{"formula": "fluorite-type SrCl2", "sg": "No. 225", "case": "(001)-plane biaxial strain: +2%", "xc": "HSE06@PBE", "calculated lowest direct bandgap [eV]": 6.720, "experimental value": "unstrained SrCl2 (Fm-3m): band gap = 7.5 eV"}
{"formula": "monoclinic TlCrBr3", "sg": "No. 15", "xc": "r2SCAN+rVV10", "volumetric mass density [g/cm^3]": 5.72, "energy above the lowest-energy combination of other phases [meV/atom]": 6, "cohesive energy Ec [eV/atom]": 3.08}
{"formula": "cubic NbV2", "sg": "No. 227", "xc": "DFT (r2SCAN)", "volumetric mass density [g/cm^3]": 7.15, "energy above the lowest-energy combination of other phases [meV/atom]": 14, "cohesive energy Ec [eV/atom]": 5.31, "Fermi-level density of states [per eV per atom]": 1.80}
{"formula": "orthorhombic Mn2(SO3)(OH)2", "sg": "No. 62", "xc": "r2SCAN+U", "atomic volume [Å³/atom]": 11, "experimental value": "volume = 10.96 Å³/atom (293 K, diffraction)"}
{"formula": "(110)-oriented chalcopyrite CuAlS2 surface", "case": "5.7 Å slab", "xc": "DFT-PBE", "surface energy γ [J m⁻²]": 0.5}
{"formula": "trigonal Li3AlB2C2", "sg": "No. 156", "xc": "DFT (r2SCAN)", "G-modulus [GPa]": 85, "E-modulus [GPa]": 205}
{"formula": "SrCoO2", "sg": "Pnma", "case": "double counting: following, kelvin: 600", "xc": "PBEsol+DMFT at 600 K", "relative DMFT spectral weight of the magnetic ions at the poorer gap edge (taken as 0 for no gap or a gap set by a wide band) [%]": 0.0, "average long-lived magnetic moment of the Co atoms from DMFT [Bohr magnetons]": 2.8}
{"formula": "tetragonal ordered Hf0.25Zr0.75N", "sg": "No. 123", "xc": "WC", "atomic volume [Å³/atom]": 12}